GFN1-xTB (tight binding) run on In4P3Sb [I-42m] finished: min. optical phonon freq. at Γ (imag. as negative) = 26.32 cm⁻¹
r2SCAN meta-GGA run on Mg8Cu2Al4Si7 [Pm] finished: Cu 3d partial density of states at the Fermi level per eV per Cu atom = 0.072, Al 3p partial density of states at the Fermi level per eV per Al atom = 0.15, Si 3p partial density of states at the Fermi level per eV per Si atom = 0.33
r2SCAN meta-GGA run on Sc2VFe5B2 (scandium vanadium iron boride) [P4/mbm] finished: mean atomic volume = 12 Å³ per atom
r2SCAN+rVV10 with HSE06 band edges run on LiInSe2 [Pna21], Li on In's site finished: number of unpaired electrons in the 0 charge state = 0.00, number of unpaired electrons in the -1 charge state = 1, number of unpaired electrons in the -2 charge state = 0.00
GGA-PBEsol run on α-germanium monotelluride [R3m], under uniaxial strain of +0.5% in the [1-100] direction (remark: without LO-TO splitting) finished: ω_max(Γ) = 119 cm⁻¹; vs measured: unstrained GeTe (rhombohedral, R3m): highest zone-centre phonon = 122 cm⁻¹ (A1 mode, Raman)
r2SCAN meta-GGA run on Ru-Rh compound Ru5Rh [Cm] finished: rhodium electric field gradient (Vzz) = -0.92 ×10²¹ V/m², asymmetry parameter η of the Rh EFG tensor = 0.47
r2SCAN+rVV10 run on Tl3ScU2Se6 (thallium scandium uranium selenide) [C2/m] finished: minimum Sc–Se interatomic distance = 2.75 angstrom, minimum U–Se interatomic distance = 2.92 angstrom, minimum Tl–Se interatomic distance = 3.26 angstrom
GGA-PBEsol run on Ti-Au-Al compound TiAu2Al [P63/mmc] finished: min. optical phonon freq. at Γ (imag. as negative) = 49.68 cm⁻¹
r2SCAN meta-GGA run on hexagonal WC [P-6m2], -0.75% biaxial strain in the (11-20) plane finished: lattice strain perpendicular to the (11-20) planes = 0.473 %
r2SCAN+U run on GdBiTi2O7 (gadolinium bismuth titanium oxide) [P21] finished: calculated direct band gap = 2.88 eV
r2SCAN meta-GGA run on InTaSe2 (indium tantalum selenide) [P-6m2] finished: pressure derivative of the highest mode frequency = 4.2 cm-1/GPa, Grueneisen coefficient of the highest-lying vibrational mode = 0.74, lowest Grüneisen parameter among modes from 50 cm-1 upward = 0.45, bulk modulus (K) = 49 GPa
r2SCAN meta-GGA run on Cu4Au7Ge (copper gold germanide) [P4/mmm] finished: enthalpy of formation = 0.0 eV per atom
r2SCAN meta-GGA run on ScCrB4 (scandium chromium boride) [Pbam] finished: number of electrons in occupied 3d states per Sc atom = 1.8, occupied Sc 3d band centre relative to EF = -3.36 eV, number of electrons in occupied 3d states per Cr atom = 5.0, occupied Cr 3d band centre relative to EF = -2.74 eV, number of electrons in occupied 2p states per B atom = 2.6, occupied B 2p band centre relative to EF = -4.75 eV
r2SCAN+rVV10 run on SrSn2Te3 (strontium tin telluride) [P-3m1] finished: mh* (ab plane) = 0.16 m_0, hole effective mass along c = 0.55 m_0
r2SCAN+rVV10 shifted to the HSE06 gap run on Fr2K5O2Br3 [I4/mmm] finished: calculated absorption threshold measured from the band-gap energy = 0.07 eV, E_onset (direct absorption, α = 10/μm) = 5.26 eV, 589 nm absorption coefficient due to k-conserving transitions = 0.00 per μm, ideal PCE at 0.5 μm absorber thickness (direct transitions only) = 15.9 %
r2SCAN meta-GGA run on TlPdTeO6 [P-31c] finished: volume-normalized absorption cross section of a small nanosphere in water (400–700 nm) = 9.7 μm²/μm³, volume-normalized absorption cross section of a small nanosphere in water (700–1350 nm) = 14 μm²/μm³
r2SCAN meta-GGA run on Sr2SiS4 [P21/m] finished: effective mass of electrons at an angle of 7° to the normal of the ab plane = 0.58 m_0, electron effective mass along [010] = 1.0 m_0, effective mass of electrons at an angle of 7° to the crystallographic a axis = 1.6 m_0
r2SCAN+rVV10 run on AgScO2 (01-12)/Si (110) interface finished: ideal work of separation = 2.05 J/m^2, d_min (film–substrate) = 1.67 angstrom, interface dipole (ID) = -1.65 eV
PBEsol+D3(BJ) run on MgCd3O4 (magnesium cadmium oxide) [Cmmm], ordered, space group P2/m (remark: doubtful: it includes the strain energy of another functional's geometry) finished: total-energy difference E − E(ordered Cmmm) = 0.005 meV/atom
DFT-LDA run on β-silicon nitride, applied [0001]–[11-20] shear of +3.38% (remark: without LO-TO splitting) finished: ω_max(Γ) = 1056 cm⁻¹; vs measured: unstrained Si3N4 (beta, P63/m): highest zone-centre phonon = 1045 cm⁻¹ (ceramic, 300 K, micro-Raman)
r2SCAN meta-GGA run on PtCuZnGa [F-43m] finished: calculated band gap with SOC = 0.00 eV
r2SCAN meta-GGA run on La2CoIrN [P4/mmm] finished: average Bader volume of La = 20.2 Å3, average Bader volume of Co = 15.2 Å3, average Bader volume of Ir = 29.8 Å3, average Bader volume of N = 11.7 Å3
r2SCAN with HSE06's shift run on amorphous Ge27S45Te28 (remark: a learned potential made the glass; this method failed a lab check: Tauc gap, between like materials) finished: calculated Tauc gap = 1.33 eV
PBEsol+DMFT at 600 K with U = 6.7 eV and a fixed double counting run on Co-Ni-Cu compound Co3NiCu6 [R3m], u: 6.7, double counting: fixed, bands: pbesol, kelvin: 600 finished: spectral weight on magnetic ions normalised to the total at the poorer edge of the DMFT energy gap, assigned 0 if there is no gap or a broad band sets it = 0.00 %
r2SCAN meta-GGA run on Ho-Pt compound Ho3Pt [Pnma] finished: mean atomic volume = 27 Å³ per atom
HSE06 + spin-orbit coupling run on SrCaGeS4 [P21/m], electron carriers finished: peak τ-scaled power factor σS²/τ at 300 K under the constraint abs(S) ≥ 100 μV K⁻¹ = 5.8 ×10¹⁰ W/(m K² s)
r2SCAN+rVV10 run on Ba-Cu-Au compound Ba3CuAu [C2/m] finished: ρλ along the worst axis = 56.3 ×10⁻¹⁶ Ω m², degree of spin polarization of the current = 6 %
r2SCAN meta-GGA run on sinnerite (Cu6As4S9) finished: mh* (10° from b) = 0.38 m_0, hole effective mass at 15° from the a* axis = 1.0 m_0, m* of holes at 7° from the normal to (001) = 2.2 m_0
r2SCAN+rVV10 with HSE06 band edges run on SiS2 (100)/AgI (111)B interface finished: band offset VBM(SiS2) − VBM(AgI) = -1.28 eV, band offset CBM(SiS2) − CBM(AgI) = 0.323 eV
r2SCAN+DMFT at 600 K run on MgMnN2 [I-42d], double counting: following, bands: r2scan, kelvin: 600 finished: spectral weight on magnetic ions normalised to the total at the poorer edge of the DMFT energy gap, assigned 0 if there is no gap or a broad band sets it = 0.00 %
r2SCAN meta-GGA run on Mg-Zn-Ga compound Mg2Zn2Ga7 [C2/m] finished: shear modulus μ = 20.2 GPa, Young modulus = 54.1 GPa, Poisson ratio (ν) = 0.34, theoretical density = 5.46 g/cm^3, bulk modulus −V(∂P/∂V) = 55.7 GPa, universal anisotropy index A^U = 1.6
r2SCAN meta-GGA run on SrBiO2I [Cmcm] finished: frequency of the highest polar LO mode = 563 cm⁻¹